Calculated properties

r2SCAN gives magnesium indium sulfide (MgIn2S4) (Fd-3m) a maximum phonon wavenumber of 386 cm^-1, a highest long-wavelength LO phonon frequency ωLO of 376 cm^-1, a mean vibrational frequency of 206 cm^-1, a θD (from mean phonon frequency) of 396 K, a largest phonon DOS gap of 38 cm^-1 and an E_ZPE of 38.4 meV/atom.
r2SCAN gives Ca5(PO4)3F (P63/m) a maximum phonon wavenumber of 1134 cm^-1, a mean vibrational frequency of 438 cm^-1, a θD (from mean phonon frequency) of 840 K, a largest phonon DOS gap of 342 cm^-1, an E_ZPE of 81.5 meV/atom and a cV(298 K) of 0.727 kJ/(kg K). As measured, it has a Debye temperature of 550 K (calorimetric, low-temperature heat capacity).
r²SCAN+rVV10 gives NSe2 (P1) a maximum phonon wavenumber of 2392 cm^-1.
r2SCAN predicts that AlCrO8Pt2 (Immm) (remark: may be too low, without LO-TO splitting) has a maximum phonon wavenumber of 777 cm^-1.
r2SCAN predicts that yttrium aluminum monoclinic (Y4Al2O9) (P21/c) has a maximum phonon wavenumber of 916 cm^-1, a highest long-wavelength LO phonon frequency ωLO of 916 cm^-1, a mean vibrational frequency of 378 cm^-1, a θD (from mean phonon frequency) of 724 K, a largest phonon DOS gap of 94 cm^-1 and an E_ZPE of 70.2 meV/atom.
r²SCAN+rVV10 predicts that AlGeSe3 (P-31m) has a maximum phonon wavenumber of 355 cm^-1, a highest long-wavelength LO phonon frequency ωLO of 354 cm^-1, a mean vibrational frequency of 180 cm^-1, a θD (from mean phonon frequency) of 345 K, a largest phonon DOS gap of 35 cm^-1 and an E_ZPE of 33.5 meV/atom.
r2SCAN gives GeSc3Se2 (Immm) a maximum phonon wavenumber of 256 cm^-1, a mean vibrational frequency of 176 cm^-1, a θD (from mean phonon frequency) of 337 K, a largest phonon DOS gap of 0 cm^-1, an E_ZPE of 32.7 meV/atom and a cV(298 K) of 0.384 kJ/(kg K).
r²SCAN+U gives O7Si2V2 (Fd-3m) a maximum phonon wavenumber of 982 cm^-1, a mean vibrational frequency of 493 cm^-1, a θD (from mean phonon frequency) of 946 K, a largest phonon DOS gap of 0 cm^-1, an E_ZPE of 91.7 meV/atom and a cV(298 K) of 0.646 kJ/(kg K).